First-principles data

[HSE06] Hf₀.₃₇₅Zr₀.₆₂₅SiO₄ in I4₁/amd, #141, random alloy: calculated band gap = 6.59 eV
[HSE06] Mn₂HgK₃Cl₉ in P3̄m1, #164: calculated band gap = 2.82 eV
[HSE06] Sr2Fe2O5 in Ima2: calculated band gap = 3.26 eV [expt.: Sr2Fe2O5 (Ima2): band gap 2.0 eV (film, optical transmission edge)]
[vdW-DF3-opt2] OsGe₂ in C2/m, #12: calculated band gap = 0.00 eV
[HSE12s] TiZrSi in I4/mmm, #139, (001) face, 14.7 Å thick layer: calculated band gap = 0.00 eV
[LAK] G-phase Al₁₂Mn, -1.5% (001) biaxial strain: calculated band gap = 0.00 eV
[BEEF-vdW] CuLa₂N₃ in Immm, #71: calculated band gap = 0.00 eV
[HSE06] PaSrK₂S₄ in P2/m, #10: calculated band gap = 1.96 eV
[r²SCAN] NiSc₃As₂ in Pnma, #62: calculated band gap = 0.00 eV
[BEEF-vdW] MnCo2Ga3 in P4/mmm, at 8 GPa: calculated band gap = 0.00 eV
[HSE06] Ca4MgTe3S2 in Imm2: calculated band gap = 2.49 eV
[r2SCAN+rVV10] K2HoYSe4 in P2/m (remark: 4f levels left out): calculated band gap = 2.26 eV
[HSE06] Bi2MgS4 in R-3m: calculated band gap = 1.76 eV
[r²SCAN] Sc4PSe3 in Pm-3m, +2% biaxial strain in the (111) plane, other dimensions held: calculated band gap = 0.00 eV
[HSE06] Sn₂PbMgTe₄ in P2/m, #10: calculated band gap = 0.26 eV
[HSE06+D3] ThOsSe2S in Pnma: calculated band gap = 0.66 eV
[HSE06] C6H18ClN3O7S in P31c: calculated band gap = 6.71 eV
[r²SCAN] Bi₁₀NbTiLa₆ in P3̄1m, #162: calculated band gap = 0.00 eV
[HSE06] Sn₃Pt₂ in R3̄c, #167, (101̄1) face, 5.6 Å thick layer: calculated band gap = 0.00 eV
[evGW0@r2SCAN] B₂SbAs in Cm, #8, uniaxial [100] strain of +2%: calculated band gap = 1.20 eV
[HSE06] RhCu in Pmmn: calculated band gap = 0.00 eV
[r²SCAN] RhZnNa₂F₇ in Imma, #74: calculated band gap = 2.50 eV
[r²SCAN] elpasolite ScNaCs₂Cl₆: calculated band gap = 4.39 eV
[HSE06] Ga₄ZnON₄ in P3m1, #156: calculated band gap = 2.01 eV